HSE06 hybrid DFT predicts that Mg2CdHg4Te7 (space group R3m) has a calculated energy band gap of 0.6 eV.
r2SCAN meta-GGA predicts that Sc2MgPd (space group P4/mmm, tetragonal) has a formation energy per atom of -0.5 eV/atom.
r2SCAN meta-GGA predicts that V2Ga3Al4 (space group C2/m, monoclinic) has a mean interband ε″ (800–2500 nm) of 24.
As measured, Mn3Al2Si3O12 (Ia-3d) has a C44 of 95 GPa (295 K, Brillouin scattering). rVV10 gives Mn3Al2Si3O12 (space group Ia-3d) an elastic stiffness coefficient c33 of 277 GPa, an elastic stiffness coefficient c44 of 79.0 GPa and an elastic stiffness coefficient c66 of 79.0 GPa.
r2SCAN meta-GGA gives Ca3LaMg8 (space group R3m, rhombohedral) a La 5d orbital occupancy per atom of 3.1, a mean energy of the filled lanthanum 5d states measured from the Fermi level of -1.08 eV, a La 4f orbital occupancy per atom of 0.1 and a mean energy of the filled lanthanum 4f states measured from the Fermi level of -0.60 eV.
r2SCAN+rVV10 predicts that the CrN (100) [Fm-3m]/Te (10-10) [P3121] interface has a work of interfacial separation of 0.695 J/m^2, a minimum distance across the interface d_min of 2.52 Å and a potential step due to the interface dipole of -0.254 eV.
r2SCAN meta-GGA predicts that Zr2TaZn (space group Pmmm, orthorhombic) has an absorptive part of the interband relative permittivity at 0.5 eV of 48, an absorptive part of the interband relative permittivity at 0.75 eV of 37, an absorptive part of the interband relative permittivity at 1 eV of 39, an absorptive part of the interband relative permittivity at 1.25 eV of 37, an absorptive part of the interband relative permittivity at 1.5 eV of 30 and an absorptive part of the interband relative permittivity at 2 eV of 22.
r2SCAN meta-GGA predicts that a (1 0 0)-oriented surface of TaNiGa (space group F-43m, cubic) (terminated by TaGa over Ni, from the bulk band edges) has a surface electron affinity χ of 4.2 eV.
r2SCAN+SOC gives Zn4GaSi (space group Pmmm) (on the lattice of Zn4GaAl) a density of states within about 0.2 eV of the Fermi energy of 0.291 states/eV per atom.
r2SCAN+rVV10 gives Pb3SnTe4 (space group Pm-3m, cubic) a bulk modulus of 45 GPa.
r2SCAN with HSE06 band edges gives N on Sn's site in spinel Sn3N4 (space group Fd-3m) (site 8a at 0.12 0.12 0.12, in equilibrium with the phases into which the crystal would decompose) (remark: further charges may be stable) a defect formation energy at mid-gap of 5.09 eV.
r2SCAN meta-GGA gives VFeSb (space group F-43m) a DOS spin polarization at EF of 97 %.
r2SCAN meta-GGA predicts that InGa2P2Sb (space group Cm, monoclinic) has a calculated energy band gap of 0.0 eV.
r2SCAN meta-GGA predicts that CuCrZrS4 (space group P2/m) has a ⟨V_Bader⟩(Cu) of 11.6 Å^3, a ⟨V_Bader⟩(Cr) of 9.9 Å^3, a ⟨V_Bader⟩(Zr) of 12.1 Å^3 and a ⟨V_Bader⟩(S) of 23.5 Å^3.
r2SCAN+rVV10 gives K2MgNp2Se6 (space group C2/m, monoclinic) a hole effective mass along a of 2.7 m₀ and a hole eff. mass (b direction) of 2.7 m₀.
r2SCAN meta-GGA predicts that NaLuP2S6 (space group P-1, triclinic) has a bulk modulus of 27 GPa.